Calculated properties

Task: estimate the r²SCAN result for CrCo3P4 [Pm].
Answer: log moment slope with log volume 18.6 and hydrostatic bulk modulus 165 GPa

Q: What does r²SCAN give for Sc8CoAu2 [C2/m]?
A: The log moment slope with log volume is 0.67 and the hydrostatic bulk modulus is 76.8 GPa.

Q: What does r²SCAN give for TaMnRh6 [P4/mmm]?
A: The log moment slope with log volume is 0.67 and the hydrostatic bulk modulus is 248 GPa.

Task: estimate the r²SCAN result for La6GaSn2 [P-62m].
Answer: log moment slope with log volume 0.28 and hydrostatic bulk modulus 44.6 GPa

Q: What does r²SCAN give for CeMgPd [P-62m]?
A: The log moment slope with log volume is 0.68 and the hydrostatic bulk modulus is 61.5 GPa.

Q: What does r²SCAN give for V3Ga (vanadium-gallium) [Cmcm]?
A: The log moment slope with log volume is 6.06 and the hydrostatic bulk modulus is 158 GPa.

Task: estimate the r²SCAN result for FeNi6Cu [P-6m2].
Answer: log moment slope with log volume 0.54 and hydrostatic bulk modulus 207 GPa

Task: estimate the r²SCAN result for Mn2TaAl [Fm-3m].
Answer: log moment slope with log volume 1.61 and hydrostatic bulk modulus 115 GPa

Q: What does r2SCAN+U+rVV10 give for C2H6MnO6S [Fddd]?
A: The log moment slope with log volume is 0.01 and the hydrostatic bulk modulus is 34.0 GPa.

Task: estimate the r2SCAN+U result for SrCeI4 [C2/c].
Answer: log moment slope with log volume 0.97 and hydrostatic bulk modulus 21.8 GPa

Q: What does r²SCAN give for FePt6Cu [Fm-3m]?
A: The log moment slope with log volume is 0.85 and the hydrostatic bulk modulus is 246 GPa.

Q: What does r²SCAN give for FeNi [Pmma]?
A: The log moment slope with log volume is 0.51 and the hydrostatic bulk modulus is 190 GPa.

Q: What does r2SCAN+rVV10 give for Pt3GaO8 [R-3m]?
A: The log moment slope with log volume is 0.04 and the hydrostatic bulk modulus is 52.9 GPa.

Q: What does r²SCAN give for Hf3FeRu2 [P4/mmm]?
A: The log moment slope with log volume is 2.96 and the hydrostatic bulk modulus is 190 GPa.

Q: What does r²SCAN give for TiV2S4 [C2/m]?
A: The log moment slope with log volume is 0.80 and the hydrostatic bulk modulus is 84.4 GPa.

Task: estimate the r2SCAN+rVV10 result for Sc5Te4 [I4/m].
Answer: log moment slope with log volume 0.11 and hydrostatic bulk modulus 46.0 GPa

Task: estimate the r²SCAN result for MnAu6 [P4/mmm].
Answer: log moment slope with log volume 0.23 and hydrostatic bulk modulus 126 GPa

Q: What does r²SCAN give for Gd4B3C4 [P2/m]?
A: The log moment slope with log volume is 0.05 and the hydrostatic bulk modulus is 98.3 GPa.

Q: What does r²SCAN give for LaCoN [P42/mmc]?
A: The log moment slope with log volume is 1.29 and the hydrostatic bulk modulus is 129 GPa.

Q: What does r²SCAN give for Zr4MnPd [P4/mcc]?
A: The log moment slope with log volume is 1.48 and the hydrostatic bulk modulus is 108 GPa.

Task: estimate the r2SCAN+U result for NaFePO4 (sodium iron phosphate) [Pnma].
Answer: log moment slope with log volume 0.01 and hydrostatic bulk modulus 94.6 GPa

Q: What does r²SCAN give for Fe5Pd [Cmmm]?
A: The log moment slope with log volume is 0.45 and the hydrostatic bulk modulus is 174 GPa.

Q: What does r2SCAN+rVV10 give for MnAuTe4 [P2/m]?
A: The log moment slope with log volume is 0.27 and the hydrostatic bulk modulus is 30.0 GPa.

Task: estimate the r²SCAN result for SrRuO3 (SRO) [P63/mmc].
Answer: log moment slope with log volume 2.02 and hydrostatic bulk modulus 133 GPa
Measurements on SrRuO3 (orthorhombic perovskite, Pnma) find a bulk modulus of 192 GPa (powder, 300 K, high-pressure XRD equation of state).

Task: estimate the r²SCAN result for W2CrRh9 [P4/mmm].
Answer: log moment slope with log volume 1.38 and hydrostatic bulk modulus 272 GPa

Task: estimate the r²SCAN result for zeta-dimanganese nitride.
Answer: log moment slope with log volume 0.90 and hydrostatic bulk modulus 110 GPa

Task: estimate the r²SCAN result for GaCr3S6 [P3m1].
Answer: log moment slope with log volume 0.41 and hydrostatic bulk modulus 76.0 GPa

Q: What does r²SCAN give for MgMn4S8 [R-3m]?
A: The log moment slope with log volume is 0.41 and the hydrostatic bulk modulus is 45.1 GPa.

Task: estimate the r²SCAN result for La6IrIn2 [P-62m].
Answer: log moment slope with log volume 5.81 and hydrostatic bulk modulus 36.6 GPa

Task: estimate the r²SCAN result for Ba6IrIn2 [P21/c].
Answer: log moment slope with log volume 0.58 and hydrostatic bulk modulus 14.8 GPa

Q: What does r2SCAN+rVV10 give for CrTeI [Pmmn]?
A: The log moment slope with log volume is 0.14 and the hydrostatic bulk modulus is 18.7 GPa.

Q: What does r²SCAN give for ScTi2Mo [P4/mmm]?
A: The log moment slope with log volume is 0.64.